Computed values

## TaMo₅ (Cmmm, No. 65), +2% biaxial strain in the (001) plane, other dimensions held
EAM (force field) results
total energy per atom referenced to zero strain: 22.09 meV/atom
average in-plane normal stress (+ tensile, − compressive): 10.57 GPa

## C15 CeOs₂, 189Os Mössbauer spectrum
r²SCAN results
isomer shift δ at the Os site referred to the iridium-189 source: -1.49 mm/s

## Mn₁₃Ga₉ (C2/m, No. 12)
r²SCAN results
DOS at EF: 0.65 per eV per atom

## Sb₂F₁₃ (P1̄, No. 2), (012) face, outermost layer F, subsurface F and F
r2SCAN+rVV10 results
remark: The work function lies outside the usual range, so it may be wrong
WF: 10.2 eV

## C₁₂H₂₀F₂GeN₂O₂ (C2/c, No. 15)
r2SCAN+rVV10 shifted to the HSE06 gap results
direct optical absorption onset E_onset at 1 μm⁻¹: 6.23 eV
calculated E_onset − Eg: 0.01 eV
direct optical absorption onset E_onset at 10 μm⁻¹: 6.38 eV
direct contribution to the absorption coefficient at 589 nm: 0.00 per μm
ideal solar cell efficiency η (thickness L = 0.5 μm, direct absorption): 0.0 %

## BiAm₃Sn₄O₁₄ (R3̄m, No. 166)
r2SCAN shifted to the HSE06 gap results
refractive index perpendicular to the c axis at 589 nm: 2.13
real part of the refractive index for E ∥ c at 589 nm: 2.02

## CsLiS (P6₃/mmc, No. 194)
r²SCAN results
reciprocal of the direction-averaged inverse hole effective mass: 0.997 m0

## ScAlN₂ (Pmc2₁, No. 26)
r²SCAN results
remark: doubtful: it relaxed to a cell whose proportions differ from the given one's by over 8%
ΔHf: -1.8 eV/atom

## Cs2Sc2TiSe6 (C2/m)
r2SCAN+rVV10 shifted to the HSE06 gap results
calculated E_onset − Eg: 0.35 eV
direct optical absorption onset E_onset at 10 μm⁻¹: 1.86 eV
direct contribution to the absorption coefficient at 589 nm: 12 per μm
ideal solar cell efficiency η (thickness L = 0.5 μm, direct absorption): 21.4 %

## H₄NF (P4̄3m, No. 215), +1.5% shear strain between [110] and [001]
r²SCAN results
remark: without LO-TO splitting
highest optical phonon frequency at Γ: 3166 1/cm
measured: unstrained H4NF (P63mc): highest zone-centre phonon 2876 cm⁻¹ (powder, Raman spectroscopy)

## CaCrO(AsO₄) (C2/c, No. 15), at 300 K
r2SCAN+U results
size of cubic forces relative to harmonic forces in per cent for classical thermal motion: 15
percentage contribution of four-phonon processes to the scattering of heat-carrying phonons: 10
Wigner coherence term as a percentage of total κL: 10

## YScTi₂Ge₂ (P4mm, No. 99)
r²SCAN results
calculated bandgap energy: 0.0 eV

## Ir₂SOCl₂ (Pm, No. 6)
vdW-DF-C09 results
max. Γ phonon freq. (computed cell): 540.5 1/cm

## Y₆GaP₂Se₃ (C2/m, No. 12)
r²SCAN results
volume: 24 A^3/atom

## Sc₃Ni₂Si₂ (Pbcm, No. 57)
r²SCAN results
mean Bader atomic volume of scandium: 11.5 Å3
mean Bader atomic volume of nickel: 17.4 Å3
mean Bader atomic volume of silicon: 21.8 Å3

## Sr₃PdIn (C2/m, No. 12)
r²SCAN results
volume: 36 A^3/atom

## SrBi₂Ta₂O₉ (Aea2, No. 41)
r²SCAN results
remark: signs depend on the cell's orientation
SHG tensor component d33: -6.27 pm/V
SHG tensor component d31: -4.21 pm/V
SHG tensor component d32: 0.20 pm/V

## CeRu2Si2 (I4/mmm)
LDA results
bulk elastic modulus: 170 GPa

## Li₂Pu₂Br₇ (P1̄, No. 2)
r2SCAN+rVV10 results
unsigned on-site spin magnetic moment (Pu, w/ SOC): 5.01 μ_B
total spin mag. moment incl. SO coupling: 10.72 μB per formula unit

## Ra₃Mn₂O₈ (R3̄m, No. 166)
HSE06 results
highest Mn on-site moment magnitude within atom-centered spheres: 1.55 μ_B

## La₂UTc₂ (C2/c, No. 15)
r2SCAN+rVV10 results
net magnetic moment μ: 0.0 Bohr magnetons per atom

## Ti6PdPt (Pm-3), +1.5% biaxial strain in the (110) plane
PBEsol results
remark: without LO-TO splitting
highest optical phonon frequency at Γ: 298 1/cm

## TlHg2UF6 (Fm-3m)
r2SCAN+U results
unsigned on-site spin magnetic moment (U, w/ SOC): 0.82 μ_B
total spin mag. moment incl. SO coupling: 0.94 μB per formula unit

## TiHg (P4/mmm, No. 123)
r²SCAN results
Néel temperature TN: 163 K
paramagnetic Curie–Weiss temperature: 297 K
spin-wave bandwidth: 347 meV